Calculated properties

## CuMn3Te3Br (P63/mmc)
r2SCAN results
average volume per atom: 25 Å³ per atom

## B1 rubidium fluoride
PBEsol results
average volume per atom: 22 Å³ per atom
lab value: volume 22.43 Å³/atom (diffraction)

## CaIn7N2 (P-3m1)
r2SCAN+rVV10 results
average volume per atom: 21 Å³ per atom

## cubic cadmium selenide (F4̄3m), -0.8% equibiaxial strain in (001)
MACE-MPA-0 (machine-learned potential) results
average volume per atom: 30 Å³ per atom
lab value: unstrained CdSe (P63mc): volume 28.05 Å³/atom (diffraction)

## Na₄Gd₂O₅ (I4/mmm)
r2SCAN results
average volume per atom: 19 Å³ per atom

## strontium monosilicide (Cmcm)
r2SCAN results
average volume per atom: 28 Å³ per atom
lab value: volume 27.64 Å³/atom (diffraction)

## Cu3Rh (Pm-3m)
PBEsol results
average volume per atom: 12 Å³ per atom

## ε-dititanium nitride (P4₂/mnm)
LDA results
average volume per atom: 12 Å³ per atom
lab value: volume 12.37 Å³/atom (diffraction)

## CaMg₂As₂ (P3̄m1), pressurized to 4 GPa
PBEsol results
average volume per atom: 21 Å³ per atom
lab value: CaMg2As2 (P-3m1) at ambient pressure: volume 23.26 Å³/atom (diffraction)

## BaI₃Br₃ (Fmm2)
r2SCAN+rVV10 results
average volume per atom: 41 Å³ per atom

## rock salt germanium telluride
LDA results
average volume per atom: 25 Å³ per atom
lab value: volume 26.81 Å³/atom (diffraction)

## Cs₃Pb₄O₆ (R3)
r2SCAN results
average volume per atom: 30 Å³ per atom